DFT results

compound; space group; method; remark; result; measured
La7YCu16O32; C2; HSE; the magnetic order is undecided; "max. atomic moment 0.71 μ_B; saturation magnetisation μ_0M_s 0.00 T; E(lowest non-FM order) − E(FM) -1 meV per magnetic atom"; -
Ca2Mg4NiS7; R-3m; r²SCAN; -; "max. atomic moment 1.49 μ_B; saturation magnetisation μ_0M_s 0.00 T; E(lowest non-FM order) − E(FM) -2 meV per magnetic atom"; -
L12 Mn3Sb; -; r²SCAN; -; "max. atomic moment 4.00 μ_B; saturation magnetisation μ_0M_s 0.57 T; abs((N_↑ − N_↓)/(N_↑ + N_↓)) at EF 49 %; E(lowest non-FM order) − E(FM) -119 meV per magnetic atom"; -
La2GaSi; P2_1/m; r²SCAN; the magnetic order is undecided; "max. atomic moment 0.07 μ_B; saturation magnetisation μ_0M_s 0.00 T; abs((N_↑ − N_↓)/(N_↑ + N_↓)) at EF 5 %; E(lowest non-FM order) − E(FM) -1 meV per magnetic atom"; -
VO; P6_3/mmc; r²SCAN; -; max. atomic moment 1.97 μ_B; -
Ba4La2Cu5TiO14; P4/mmm; r²SCAN; -; "max. atomic moment 0.59 μ_B; saturation magnetisation μ_0M_s 0.00 T; abs((N_↑ − N_↓)/(N_↑ + N_↓)) at EF 0.00 %; E(lowest non-FM order) − E(FM) -47 meV per magnetic atom"; -
RuIrO4; Cmmm; r²SCAN; the magnetic order is undecided; "max. atomic moment 0.38 μ_B; saturation magnetisation μ_0M_s 0.04 T; abs((N_↑ − N_↓)/(N_↑ + N_↓)) at EF 9 %; E(lowest non-FM order) − E(FM) 1 meV per magnetic atom"; -
Ti2V3P5; P6_3/mmc; r²SCAN+rVV10; -; "max. atomic moment 1.37 μ_B; saturation magnetisation μ_0M_s 0.00 T; abs((N_↑ − N_↓)/(N_↑ + N_↓)) at EF 0.00 %; E(lowest non-FM order) − E(FM) -82 meV per magnetic atom"; -
Ti2NbO5; P-1; r²SCAN+U; -; "max. atomic moment 0.60 μ_B; saturation magnetisation μ_0M_s 0.00 T; E(lowest non-FM order) − E(FM) -6 meV per magnetic atom"; -
Ta2CoAl3; R-3m; r²SCAN; -; "max. atomic moment 1.16 μ_B; saturation magnetisation μ_0M_s 0.00 T; abs((N_↑ − N_↓)/(N_↑ + N_↓)) at EF 0.00 %; E(lowest non-FM order) − E(FM) -48 meV per magnetic atom"; -
Pt3Zr(SO4)4; P1; r²SCAN; -; "max. atomic moment 0.63 μ_B; saturation magnetisation μ_0M_s 0.00 T; E(lowest non-FM order) − E(FM) -1 meV per magnetic atom"; -
Mn2Co3IrSi2; P-4m2; r²SCAN; -; "max. atomic moment 3.24 μ_B; saturation magnetisation μ_0M_s 1.25 T; abs((N_↑ − N_↓)/(N_↑ + N_↓)) at EF 100 %; E(lowest non-FM order) − E(FM) 91 meV per magnetic atom"; -
Cr(SO4)F; C2/c; r²SCAN+U; -; "max. atomic moment 2.39 μ_B; saturation magnetisation μ_0M_s 0.00 T; E(lowest non-FM order) − E(FM) -4 meV per magnetic atom"; -
Eu2Co4GeP3; P4mm; r²SCAN; the magnetic order is undecided; "max. atomic moment 6.69 μ_B; saturation magnetisation μ_0M_s 0.23 T; abs((N_↑ − N_↓)/(N_↑ + N_↓)) at EF 26 %; E(lowest non-FM order) − E(FM) -3 meV per magnetic atom"; -
Fe9Si; R-3m; r²SCAN; -; "max. atomic moment 2.76 μ_B; saturation magnetisation μ_0M_s 2.28 T; abs((N_↑ − N_↓)/(N_↑ + N_↓)) at EF 36 %; E(lowest non-FM order) − E(FM) 34 meV per magnetic atom"; -
Mg6AlO8; Fm-3m; r²SCAN; the magnetic order is undecided; "max. atomic moment 0.13 μ_B; saturation magnetisation μ_0M_s 0.08 T; abs((N_↑ − N_↓)/(N_↑ + N_↓)) at EF 74 %; E(lowest non-FM order) − E(FM) 2 meV per magnetic atom"; -
layered LiTiO2; R-3m; r²SCAN; the magnetic order is undecided; "max. atomic moment 0.65 μ_B; saturation magnetisation μ_0M_s 0.00 T; abs((N_↑ − N_↓)/(N_↑ + N_↓)) at EF 0.00 %; E(lowest non-FM order) − E(FM) -4 meV per magnetic atom"; -
CrIr2O7; C2/c; r²SCAN+rVV10; -; "max. atomic moment 1.96 μ_B; saturation magnetisation μ_0M_s 0.24 T; abs((N_↑ − N_↓)/(N_↑ + N_↓)) at EF 34 %; E(lowest non-FM order) − E(FM) 31 meV per magnetic atom"; -
Cd2Zn5Fe2S10; P2_1; r²SCAN+rVV10; -; "max. atomic moment 3.42 μ_B; saturation magnetisation μ_0M_s 0.00 T; E(lowest non-FM order) − E(FM) -463 meV per magnetic atom"; -
Rh5Ru2O12; P-1; r²SCAN; -; "max. atomic moment 0.71 μ_B; saturation magnetisation μ_0M_s 0.00 T; abs((N_↑ − N_↓)/(N_↑ + N_↓)) at EF 0.00 %; E(lowest non-FM order) − E(FM) -24 meV per magnetic atom"; -
SrCrRhO4; Pnma; r²SCAN; -; "max. atomic moment 2.40 μ_B; saturation magnetisation μ_0M_s 0.00 T; E(lowest non-FM order) − E(FM) -9 meV per magnetic atom"; -
HfZrTi2Sb2; I4mm; r²SCAN; the magnetic order is undecided; "max. atomic moment 0.49 μ_B; saturation magnetisation μ_0M_s 0.00 T; abs((N_↑ − N_↓)/(N_↑ + N_↓)) at EF 0.00 %; E(lowest non-FM order) − E(FM) -4 meV per magnetic atom"; -
PdCrO2 delafossite; -; r²SCAN; -; "max. atomic moment 2.34 μ_B; saturation magnetisation μ_0M_s 0.00 T; abs((N_↑ − N_↓)/(N_↑ + N_↓)) at EF 0.00 %; E(lowest non-FM order) − E(FM) -38 meV per magnetic atom"; ordered moment = 2.2 μB (for Cr, at 2 K, by neutron diffraction, on a single crystal)
HfV2Ga4; I4/mmm; r²SCAN; -; "max. atomic moment 1.38 μ_B; saturation magnetisation μ_0M_s 0.00 T; abs((N_↑ − N_↓)/(N_↑ + N_↓)) at EF 0.00 %; E(lowest non-FM order) − E(FM) -94 meV per magnetic atom"; -